First-principles data

HSE run on tetragonal Ni2 Ru1 Zn1 in P4/mmm finished: calculated band gap = 0.00 eV
WC run on tetragonal Ba2 Nb5 O9 in P4/mmm, +2% biaxial strain parallel to (001) finished: calculated band gap = 0.00 eV
HSE run on triclinic C6H10NNaO9S in P-1 finished: calculated band gap = 3.35 eV
HSE run on tetragonal N2 Si1 Sr1 in I-42d finished: calculated band gap = 4.64 eV [experiment: N2 Si1 Sr1 (P21/c): band gap = 4.2 eV (powder, diffuse reflectance)]
PBEsol+D3 run on orthorhombic B1 Ba1 F5 in Pmn21, (100) surface, 7.4 Å thick film finished: calculated band gap = 6.68 eV
r²SCAN run on monoclinic B1 N1 S2 Y4 in P2/m finished: calculated band gap = 0.00 eV
rVV10 run on monoclinic S1 Se1 Si1 in C2/m, -1.5% biaxial strain parallel to (001) finished: calculated band gap = 1.75 eV
HSE run on tetragonal Ge7 Re4 in P-4c2 finished: calculated band gap = 1.35 eV
HSE run on RbCdRhF6 in Imma finished: calculated band gap = 3.41 eV
HSE06+D3 run on Be2TeSe in I-42d finished: calculated band gap = 2.82 eV
HSE03 run on monoclinic Ag1 C1 N1 S1 in Cm finished: calculated band gap = 3.16 eV [experiment: Ag1 C1 N1 S1 (C2/c): band gap = 3.4 eV (powder, nanostructure, diffuse reflectance)]
HSEsol run on tetragonal Ba1 Ga1 Pt1 Zn2 in I4mm finished: calculated band gap = 0.00 eV
HSE run on monoclinic Ag4 F7 Zn1 in C2/m finished: calculated band gap = 0.00 eV
LDA run on orthorhombic Cu1 Mg1 Sn2 in Cmcm finished: calculated band gap = 0.00 eV
r²SCAN run on hexagonal Hf2 N1 Si1 in P63/mmc finished: calculated band gap = 0.00 eV
r2SCAN+rVV10 run on orthorhombic Cd1 Ge1 N2 in Pna21 finished: calculated band gap = 1.46 eV